First-principles data

At the r²SCAN level, CdO (I4/m) (+3.6% uniaxial strain along [100], other dimensions held) (remark: without LO-TO splitting) shows a maximum zone-center phonon frequency (no LO-TO splitting) of 522 cm-1. Experimentally, unstrained CdO (rocksalt, Fm-3m) has a highest zone-centre phonon of 262 cm⁻¹ (infrared measurements).

According to PET-MAD-S 1.6+D3(BJ) (machine-learned potential), C$_{18}$H$_{10}$Cl$_2$O$_2$S$_2$ (P$\bar{1}$, triclinic) (-1.2% uniaxial strain along [100]) (remark: without LO-TO splitting) has a maximum zone-center phonon frequency (no LO-TO splitting) of 3200 cm-1.

At the r²SCAN+U level, the strontium hafnium vanadium oxide SrHfVO₅ (C2/c) (remark: without LO-TO splitting) shows a maximum zone-center phonon frequency (no LO-TO splitting) of 865 cm-1.

At the r²SCAN+rVV10 level, Cs$_2$La$_2$PaSe$_6$ (C2/m, monoclinic) (remark: without LO-TO splitting) shows a maximum zone-center phonon frequency (no LO-TO splitting) of 176 cm-1.

At the PET-MAD-S 1.6+D3(BJ) (machine-learned potential) level, CuBiW$_2$O$_8$ (P1, triclinic) (remark: without LO-TO splitting) shows a maximum zone-center phonon frequency (no LO-TO splitting) of 860 cm-1.

According to rVV10, RuBr3 (C2/m) (remark: without LO-TO splitting) has a maximum zone-center phonon frequency (no LO-TO splitting) of 222 cm-1.

According to r²SCAN+D4, KCuCl$_2$ (I$\bar{4}$2d, tetragonal) (+1.5% biaxial strain in the (001) plane, other dimensions held) (remark: without LO-TO splitting) has a maximum zone-center phonon frequency (no LO-TO splitting) of 258 cm-1.

At the rev-vdW-DF2 level, rock-salt ZrC (Fm$\bar{3}$m, cubic) (+1% uniaxial strain along [111]) (remark: without LO-TO splitting) shows a maximum zone-center phonon frequency (no LO-TO splitting) of 427 cm-1. Measurements on unstrained ZrC (Fm-3m) find a zone-centre TO phonon of 13 THz (zone-centre optical mode, TO and LO not distinguished).

At the r²SCAN+D3(BJ) level, Zr3TiSe2Te6 (P2/m) (remark: without LO-TO splitting) shows a maximum zone-center phonon frequency (no LO-TO splitting) of 245 cm-1.

At the r²SCAN level, AgNCO (R3m, rhombohedral) (remark: without LO-TO splitting) shows a maximum zone-center phonon frequency (no LO-TO splitting) of 2198 cm-1.

According to PBEsol, Mn$_2$PtGe (P4/mmm, tetragonal) (-2.4% uniaxial strain along [100]) (remark: without LO-TO splitting) has a maximum zone-center phonon frequency (no LO-TO splitting) of 276 cm-1.

According to r²SCAN, Ba$_4$SiGeS$_4$Se$_4$ (Pm, monoclinic) (remark: without LO-TO splitting) has a maximum zone-center phonon frequency (no LO-TO splitting) of 519 cm-1.

At the BLYP level, KLi$_2$P (R3m, rhombohedral) (remark: without LO-TO splitting) shows a maximum zone-center phonon frequency (no LO-TO splitting) of 451 cm-1.

At the PET-OMat-S (machine-learned potential) level, Lu$_2$SSe$_2$ (Immm, orthorhombic) (remark: without LO-TO splitting) shows a maximum zone-center phonon frequency (no LO-TO splitting) of 267 cm-1.

At the r²SCAN+U level, BiCoRuO$_6$ (P312, trigonal) (remark: without LO-TO splitting) shows a maximum zone-center phonon frequency (no LO-TO splitting) of 650 cm-1.

According to optB88-vdW, ScGa$_2$AlN$_4$ (P$\bar{4}$m2, tetragonal) (remark: without LO-TO splitting) has a maximum zone-center phonon frequency (no LO-TO splitting) of 737 cm-1.